{"compound": "beta-magnesium molybdate", "method": "LAK", "computed E_g (direct) [eV]": 4.18, "measured": "band gap = 4.97 eV (single crystal, optical absorption edge)"}
{"compound": "CdZnO2", "space_group": "Pmc21", "method": "r²SCAN, an upper bound", "stabilisation energy of the polar phase relative to the non-polar reference [meV/atom]": 24.0, "barrier height ΔE for switching the polarization from +P to −P [meV/atom]": 24.0}
{"compound": "Na2PtO2(011) (Immm) with a TaN(10-11) (P-62m) overlayer", "method": "r²SCAN+rVV10", "remark": "this method failed a lab check: work of separation", "work per unit area to separate the interface into two free surfaces [J/m2]": 1.27}
{"compound": "AuBiOS", "space_group": "Cmme", "system": "tin dopant on a bismuth site, 1 out of 8", "method": "DFT (r2SCAN)", "unit-cell parameter a [Å]": 5.692, "b lattice parameter [Å]": 5.619, "unit cell dimension c [Å]": 9.259, "avg. dopant–NN distance (4 neighbors) [Å]": 2.366, "volumetric strain based on volume per atom [%]": 0.363}
{"compound": "Al2O3 (alumina)", "space_group": "Pbca", "method": "DFT (r2SCAN)", "average self-force constant of Al [N/m]": 335, "average self-force constant of O [N/m]": 303}
{"compound": "ordered W0.8Mo0.2", "space_group": "Fmmm", "system": "uniaxially strained by +2.4% along [010]", "method": "EAM (force field)", "remark": "without LO-TO splitting", "top zone-centre optical mode [cm-1]": 256}
{"compound": "Na2CaGe", "space_group": "Fm-3m", "method": "hybrid DFT (HSE06)", "enthalpy of formation [eV/atom]": -0.1}
{"compound": "ScPtSi", "space_group": "Pnma", "system": "(101) surface plane, Sc2PtSi termination above Pt", "method": "DFT (r2SCAN)", "change in distance of the outermost Pt atoms from the slab midplane on relaxation [Å]": -0.29, "change in distance of the outermost Si atoms from the slab midplane on relaxation [Å]": -0.06, "change in distance of the outermost Sc atoms from the slab midplane on relaxation [Å]": -0.11}